First-principles data

Crystal & Space group & System & lab value & Functional & Remark & Formation energy [eV per atom] \\
\hline
RhCu7 & P4/mmm & - & - & GGA-PBEsol & - & 0.02 \\
cubic BaP$_3$Pt$_3$ & Pm$\bar{3}$n, no. 223 & - & - & r²SCAN & - & -0.86 \\
tetragonal BaIn$_6$Zn & P4/mmm, no. 123 & - & - & r2SCAN+SOC & doubtful: it includes the strain energy of another functional's geometry & -0.32 \\
monoclinic BiCdClO$_2$ & P2$_1$/m, no. 11 & - & - & r2SCAN+D4 & - & -1.42 \\
tetragonal Bi$_4$Hf$_5$ & I4/m, no. 87 & - & - & r2SCAN+rVV10 & - & -0.23 \\
orthorhombic K$_4$Nb$_2$OS$_{10}$ & Pca2$_1$, no. 29 & - & - & r2SCAN+rVV10 & - & -1.23 \\
SrCuZn3 & Cmcm & - & - & r²SCAN & - & -0.18 \\
Ti3MoN4 & Cmmm & - & - & r²SCAN & - & -1.53 \\
Tl2Cu2ZrTe4 & C222 & - & - & r2SCAN+rVV10 & - & -0.48 \\
orthorhombic CsHgTe$_3$Y & Cmcm, no. 63 & - & - & r2SCAN+rVV10 & - & -1.20 \\
hexagonal CrGeTm & P$\bar{6}$, no. 174 & - & - & r²SCAN & - & -0.64 \\
CsSrInI6 & P312 & - & - & GGA-PBEsol & - & -1.32 \\
orthorhombic CFe$_2$GeTh & Cmcm, no. 63 & - & - & r²SCAN & - & -0.37 \\
orthorhombic C$_2$H$_{10}$CrN$_2$O$_4$ & P2$_1$2$_1$2$_1$, no. 19 & - & - & r2SCAN+U+rVV10 & - & -0.69 \\
trigonal Au$_2$Ca$_6$ClN$_3$ & P$\bar{3}$m1, no. 164 & - & - & r²SCAN & - & -1.21 \\
tetragonal CuGeMn$_2$ & P4/mmm, no. 123 & - & - & rSCAN & doubtful: it includes the strain energy of another functional's geometry & -0.09 \\
monoclinic B$_8$CrW & P2/m, no. 10 & 1/1 SL & - & PET-OMat-S (machine-learned potential) & - & -0.17 \\
rhombohedral F$_6$IRb & R$\bar{3}$, no. 148 & - & - & PBEsol+D3(BJ) & doubtful: it includes the strain energy of another functional's geometry & -2.09 \\
PdPtBr6 & R-3 & - & - & SG4 & - & -0.28 \\
trigonal Al$_2$O$_6$Te & P$\bar{3}$1m, no. 162 & - & - & HSE & - & -2.19 \\
L12 AuCu$_3$ & - & - & formation enthalpy -28.45 kJ/mol (quoted from Orr) & HSE & - & -0.07 \\
BaMoON2 & C2221 & - & - & r²SCAN & - & -1.47 \\
Ru4Au5 & I4/mmm & - & - & GAM & - & 0.39 \\
rhombohedral tellurium disulfide & R$\bar{3}$m, no. 166 & - & - & r2SCAN+rVV10 & - & 0.09 \\